DFT results

AgBiMo2O8 in I-4m2, No. 119 by DFT-r2SCAN (remark: has imaginary modes; without LO-TO splitting) -> highest-frequency Γ mode without LO–TO splitting 940 cm⁻¹
CO2 in P4_2/mnm, No. 136, at 4 gigapascals by DFT (LDA) (remark: without LO-TO splitting) -> highest-frequency Γ mode without LO–TO splitting 2447 cm⁻¹; vs measured: CO2 (alpha-CO2 (cubic), Pa-3): highest zone-centre phonon 2344 cm⁻¹ (film, 65 K, infrared transmission spectroscopy)
Cu2MgSiSe2Te2 in C2, No. 5 by PET-MAD-S 1.6 (machine-learned potential) (remark: without LO-TO splitting) -> highest-frequency Γ mode without LO–TO splitting 380 cm⁻¹
Cs2TlFeF6 in Fm-3m, No. 225 by r²SCAN+U (remark: without LO-TO splitting) -> highest-frequency Γ mode without LO–TO splitting 511 cm⁻¹
AgTaO3 in P4/mbm by DFT-r2SCAN (remark: has imaginary modes; without LO-TO splitting) -> highest-frequency Γ mode without LO–TO splitting 887 cm⁻¹
Mo3B4 in Immm, No. 71 by DFT-PBEsol (remark: without LO-TO splitting) -> highest-frequency Γ mode without LO–TO splitting 784 cm⁻¹
Rh2CuSi in Fm-3m, No. 225 by PET-MAD-S 1.6 (machine-learned potential) (remark: without LO-TO splitting) -> highest-frequency Γ mode without LO–TO splitting 254 cm⁻¹
GaVO4 in R3c by DFT-r2SCAN (remark: without LO-TO splitting) -> highest-frequency Γ mode without LO–TO splitting 1035 cm⁻¹